First-principles data

[r2SCAN+rVV10] CsSrDyBr6 in P-31c (remark: 4f levels left out): energy above the convex hull = 53 meV atom⁻¹, mass density = 3.84 g/cm3
[HSE06 + spin-orbit coupling] tetragonal Hg4BeSe5 in I-4, conduction-band electrons: thermopower at room temperature for a doping level of 1e+18 cm⁻³ = -146 μV K⁻¹, thermopower at room temperature for a doping level of 1e+19 cm⁻³ = -46 μV K⁻¹
[r2SCAN+rVV10] orthorhombic Ag3RuCl8 in C222: electric field gradient (EFG) V_zz at ruthenium nuclei = -10.3 ×10²¹ V/m², quadrupole asymmetry parameter for ruthenium = 0.98, magnitude of the Ru quadrupole coupling constant = 115 MHz, highest NQR transition frequency for Ru = 30.5 MHz
[r²SCAN] monoclinic ZrSi2O6 in C2/c: shear modulus = 57 GPa, modulus of elasticity = 144 GPa
[PBEsol] orthorhombic TiCr2NbO8 in C222: formation enthalpy = -2.47 eV atom⁻¹
[r²SCAN] orthorhombic ZrCrAl4 in Pmma: electric field gradient (EFG) V_zz at zirconium nuclei = 5.73 ×10²¹ V/m², quadrupole asymmetry parameter for zirconium = 0.93, magnitude of the Zr quadrupole coupling constant = 24.4 MHz, highest NQR transition frequency for Zr = 6.52 MHz, electric field gradient (EFG) V_zz at chromium nuclei = 0.36 ×10²¹ V/m², quadrupole asymmetry parameter for chromium = 0.62
[r²SCAN] Zr5CuPb3 in P63/mcm (remark: metallic, and in good metals electrons carry most of the heat): Pugh's ratio B/G = 1.66, speed of sound (longitudinal) = 4.53 km s⁻¹, transverse sound velocity = 2.62 km s⁻¹, average acoustic velocity = 2.90 km s⁻¹, characteristic Debye temperature Θ = 309 K, minimum lattice contribution to the thermal conductivity = 0.69 W/(m K)
[GW (G0W0 from HSE06)] orthorhombic Ga2PAs in Pmc21, substitutional aluminum on the gallium site (AlGa) (site 4 of 4), 12.5% Al: calculated widest band gap in the vicinity of the Fermi level = 1.863 eV, calculated ε(lowest unoccupied) − ε(highest occupied) = 1.863 eV [measured: undoped Ga2PAs (alloy, F-43m): band gap = 2.0 eV (300 K)]
[r²SCAN] monoclinic Ca2YOsO6 in P21/c: electron DOS mass m_de = 2.4 mₑ, effective conduction band density of states (300 K) = 9.2e+19 per cm³, separation between the lowest conduction band and the next one of the same spin = 0.25 eV, hole effective mass m_h* = 3.5 mₑ, effective hole mass for density of states calculations = 3.9 mₑ, effective density of states in the valence band at room temperature = 2e+20 per cm³
[r2SCAN shifted to the HSE06 gap] tetragonal CuHg2GaS4 in I-4: refractive index perpendicular to the c axis at 589 nm = 2.92, refractive index at 589 nm for light polarized along c = 2.86
[HSE06 + spin-orbit coupling] monoclinic BaSb3 in C2/m, conduction-band electrons: thermopower at 600 K for a doping level of 1e+18 cm⁻³ = 4 μV K⁻¹, thermopower at 600 K for a doping level of 1e+19 cm⁻³ = 3 μV K⁻¹, thermopower at 600 K for a doping level of 1e+20 cm⁻³ = -3 μV K⁻¹, thermopower at 600 K for a doping level of 1e+21 cm⁻³ = -54 μV K⁻¹
[r2SCAN+rVV10] HfW2 (100) (Fd-3m)/SrBi2Ta2O9 (100) (Cmc21) interface: shortest distance across the interface = 1.99 angstrom, potential step due to the interface dipole = -1.84 eV
[HSE06] cubic C in Fd-3m, substitutional oxygen atom complexed with a substitutional tin atom (OC–SnC): pairing energy (O_C^{2+} + Sn_C^{0} -> (O_C–Sn_C)^{2+}, energy cost of separating the pair) = 2.78 eV, pairing energy (O_C^{+} + Sn_C^{0} -> (O_C–Sn_C)^{+}, energy cost of separating the pair) = 3.07 eV, pairing energy (O_C^{0} + Sn_C^{0} -> (O_C–Sn_C)^{0}, energy cost of separating the pair) = 3.57 eV, pairing energy (O_C^{-} + Sn_C^{0} -> (O_C–Sn_C)^{-}, energy cost of separating the pair) = 4.23 eV, pairing energy (O_C^{2-} + Sn_C^{0} -> (O_C–Sn_C)^{2-}, energy cost of separating the pair) = 5.06 eV
[PBEsol] tetragonal ZrGeO4 in I-4m2: static k value = 13.2
[r²SCAN] orthorhombic V12MnGe3 in Pmmm: Fermi-level DOS projected onto V 3d orbitals (per eV per V atom) = 0.94, Fermi-level DOS projected onto Mn 3d orbitals (per eV per Mn atom) = 0.52, Fermi-level DOS projected onto Ge 4s orbitals (per eV per Ge atom) = 0.014, Fermi-level DOS projected onto Ge 4p orbitals (per eV per Ge atom) = 0.11
[r²SCAN] monoclinic Ca4PdSn in C2/c: N(E_F) with SOC = 0.51 per eV per atom
[PBEsol] monoclinic Y4SeTe5 in C2/m: density of states N(E) averaged over approximately E_F ± 0.2 eV = 0.178 states/eV per atom, G_Hill = 19.05 GPa, polycrystalline Young's modulus (Hill) = 47.87 GPa, Poisson's ratio from the Hill-averaged bulk and shear moduli = 0.256, isotropic aggregate V_P = 3.238 km s⁻¹, polycrystalline shear wave velocity = 1.853 km s⁻¹
[r²SCAN] tetragonal Ba2ScPt4Sn3 in P-4m2: N(E_F) with SOC = 0.49 per eV per atom
[r²SCAN] tetragonal Ba2Pd3GaSn4 in P-4m2: plasma frequency = 4.37 eV, r.m.s. Fermi speed = 6.54 ×10⁵ m/s, ρλ = 17.3 ×10⁻¹⁶ Ω m², plasma frequency along the direction where it is lowest = 2.68 eV, plasma frequency along the direction where it is highest = 5.01 eV, resistivity–mean free path product along the best axis = 13.3 ×10⁻¹⁶ Ω m²
[r2SCAN+rVV10] monoclinic Ho(OH)2Cl in P21/m: highest phonon frequency ω_max = 3721 cm^-1, frequency of the uppermost LO branch as q → 0 = 3721 cm^-1, average phonon frequency ⟨ω⟩ = 744 cm^-1, θ_D (from mean phonon frequency) = 1427 K, max. phononic bandgap width = 2815 cm^-1, ZPVE = 138.4 meV atom⁻¹
[r2SCAN + spin-orbit coupling] monoclinic Rb2Cd3Br8 in C2/m: valence-band spin splitting Δ_v = 0.00 meV, valence-band spin-splitting strength α_v = 0.00 eV Å, CB spin splitting = 0.00 meV, spin-splitting parameter α of the conduction band = 0.00 eV Å
[r2SCAN+rVV10] monoclinic CuMnInTe3 in Cm: hole effective mass along b = 0.29 mₑ, hole effective mass m_h* at 3° from [001] = 1.4 mₑ, hole effective mass at 3° from the normal to the bc plane = 24 mₑ
[r²SCAN] orthorhombic Ti4AuC2 in Cmcm: ⟨ε_2^inter⟩ (800–2500 nm) = 35
[OFR2] tetragonal In4Sn2TeS in I-4: volume = 33.0 A^3/atom